[DFT-HSE06] monoclinic BaTeO₃ in P2₁/m, #11, point defect V_{O}, site 2e at 0.85 0.25 0.89: transition level above valence band (+2/0) = 2.04 eV, transition level below conduction band (+2/0) = 1.85 eV, transition level above valence band (0/-1) = 3.64 eV, transition level below conduction band (0/-1) = 0.26 eV
[Boltzmann equation in r2SCAN+rVV10, with W's mass set to 96] trigonal W₂SiS₆ in P3̄m1, #164, temperature: 300, mass of: W, mass: 96.0: share of the lattice thermal conductivity that is tunnelling between modes at 300 K by the Boltzmann equation in r2SCAN, with one element's mass changed = 0.00 %, share of the heat-carrying phonons' scattering that is by four-phonon collisions at 300 K by the Boltzmann equation in r2SCAN, with one element's mass changed = 3.0 %, free path beyond which half of the heat is carried at 300 K by the Boltzmann equation in r2SCAN, with one element's mass changed = 162.4 nm, lattice thermal conductivity along a at 300 K by the Boltzmann equation in r2SCAN, with one element's mass changed = 93.81 W/(m K), lattice thermal conductivity along b at 300 K by the Boltzmann equation in r2SCAN, with one element's mass changed = 93.81 W/(m K), lattice thermal conductivity along c at 300 K by the Boltzmann equation in r2SCAN, with one element's mass changed = 1.40 W/(m K)
[r2SCAN + SOC] orthorhombic MgBaSi in Pnma, #62, free carriers (electrons) (remark: The undoped crystal's own electrons and holes change the coefficient by 10 μV/K or more up to 10¹⁸ per cm³ at 300 K, up to 10¹⁹ at 600 K and up to 10²⁰ at 900 K, and the second set's often at heavier doping and lower temperature too. Those values, of which some even have their sign reversed, hang on the gap, and on giving electrons and holes the same relaxation time. r2SCAN usually makes a gap too narrow. HSE06 gives these bands a gap of 0.37 eV): Seebeck coefficient at 600 K (doping 1e+18 per cm³) = 30 μV/K, Seebeck coefficient at 600 K (doping 1e+19 per cm³) = -166 μV/K, Seebeck coefficient at 600 K (doping 1e+20 per cm³) = -190 μV/K, Seebeck coefficient at 600 K (doping 1e+21 per cm³) = -75 μV/K
[DFT-r2SCAN] monoclinic Ni₃Sc₄C₅ in C2/m, #12: permittivity at 633 nm (ε1) = 0.57, permittivity at 633 nm (ε2) = 12
[MACE-MPA-0 (machine-learned potential)] orthorhombic TaMg₃N₃ in Cmcm, #63, -2% biaxial strain in the (100) plane: volume = 12.9 Å³/atom
[r2SCAN+rVV10 with HSE06 band edges] rock-salt ThP (100) on top of c-BN (100) (remark: this method failed a lab check: a barrier's change between two metals on one substrate): electron barrier = 2.52 eV, hole barrier = 3.27 eV
[DFT-r2SCAN] non-crystalline tin-oxygen (33.3 at.% Sn and 66.7 at.% O), point defect P_{Sn}, mean over sites (remark: the same calculation in HSE06 failed its lab check; a learned potential made the glass; only 2 of 6 sites gave a value): transition level above valence band (+1/-1) = 1.88 eV
[r2SCAN+rVV10] monoclinic Np₃InNa₂Te₆ in C2/m, #12: nearest neighbours (Np–Te) = 3.14 Å, nearest neighbours (Na–Te) = 3.27 Å, nearest neighbours (In–Te) = 3.30 Å
[DFT-r2SCAN] tetragonal AgVZr₂ in P4/mmm, #123: field gradient Vzz (Zr) = -0.45 ×10²¹ V/m², field gradient's asymmetry (Zr) = 0.00, quadrupole coupling size (Zr) = 1.90 MHz, highest NQR line (Zr) = 0.569 MHz, field gradient Vzz (V) = 3.41 ×10²¹ V/m², field gradient's asymmetry (V) = 0.00
[DFT-r2SCAN] monoclinic Na₂Ru(NO)(NO₂)₄(OH)·2H₂O in C2/m, #12: mean Bader charge (Na) = 0.90 e, mean Bader charge (Ru) = 1.57 e, mean Bader charge (N) = 0.41 e, mean Bader charge (H) = 0.61 e, mean Bader charge (O) = -0.70 e
[DFT-r2SCAN] trigonal Li₁₄P₂N₆O₃ in P3̄, #147: lattice constant a = 5.622 Å, lattice constant c = 7.951 Å, density = 2.221 g/cm³, mean distance to the nearest neighbour = 1.851 Å, shortest distance from O to its first shell of neighbours = 1.751 Å, longest distance from O to its first shell of neighbours = 1.998 Å; vs observed: a = 5.688, c = 8.085 Å (powder X-ray diffraction)
[DFT-r2SCAN] monoclinic Mg₂CaF₆ in C2/m, #12: rms displacement along one axis at 0 K (Ca) = 0.052 Å, rms displacement along one axis at 0 K (Mg) = 0.050 Å, rms displacement along one axis at 0 K (F) = 0.065 Å